DFT results

a hybrid's calculation of manganese's light (HSE06 ΔSCF on r2SCAN+U's structure, scaled to measurement) predicts that MgZn2S3 (space group Cmc21, #36) has an energy of Mn²⁺'s emission of 2.191 eV.

r2SCAN meta-GGA predicts that Y3ZrN4 (space group Cmmm) has a unscreened plasma energy of free electrons of 4.80 eV, a least unscreened plasma energy over polarisations of 4.68 eV, a lowest plasmon of 1.78 eV, a width of clear window above plasmon of 0.74 eV, a sunlight absorbed by an opaque piece of 51 % and a daylight through a 10 nm film of 92 %.

r2SCAN+rVV10 gives C16H13NO4 (space group P-1) a mean electron mass of 24.00 electron masses.

r2SCAN meta-GGA predicts that NiAuSn (space group Pnma, #62) has a bulk modulus of 120 GPa.

r2SCAN with HSE06 band edges predicts that antisite samarium on the rubidium sublattice (SmRb) in RbSmO2 (space group R-3m, #166) (remark: further charges may be stable) has an emission width at 300 K (hole capture at charge +1) of 0.62 eV.

HSE06 hybrid DFT predicts that Tl2TbYS4 (space group P2/m) (remark: 4f levels left out) has a calculated least direct gap of 2.36 eV, a calculated band gap with spin-orbit coupling of 1.94 eV and a calculated least direct gap with spin-orbit coupling of 2.34 eV.

GFN1-xTB (tight binding) gives In4AlN5 (space group I-4m2) a lowest optical phonon at the zone centre (negative if imaginary) of 55.87 cm⁻¹.

DFT (PBEsol) gives MgIrZn (space group I4mm, #107) an elastic Debye temperature of 333.1 K.

DFT (PBEsol) predicts that neutral antisite phosphorus on the cadmium sublattice (PCd) in Li4CdP2 (space group R-3m, #166) (28-atom cell, from the pure elements) has a defect formation energy of 0.36 eV.

r2SCAN meta-GGA predicts that ZrNi6Si4 (space group P-6m2, #187) has a states at the Fermi level per eV per atom of its element (Zr 4d) of 1.47, a states at the Fermi level per eV per atom of its element (Ni 3d) of 0.75 and a states at the Fermi level per eV per atom of its element (Si 3p) of 0.31.

PET-OMAD-S (machine-learned potential) gives K2ZnGeCl6 (space group R3, #146) a volume of 30.6 Å³ per atom.

HSE06 hybrid DFT predicts that CsAtO3 (space group R3m, #160) has a calculated least direct gap of 3.22 eV, a calculated band gap with spin-orbit coupling of 2.31 eV and a calculated least direct gap with spin-orbit coupling of 2.31 eV.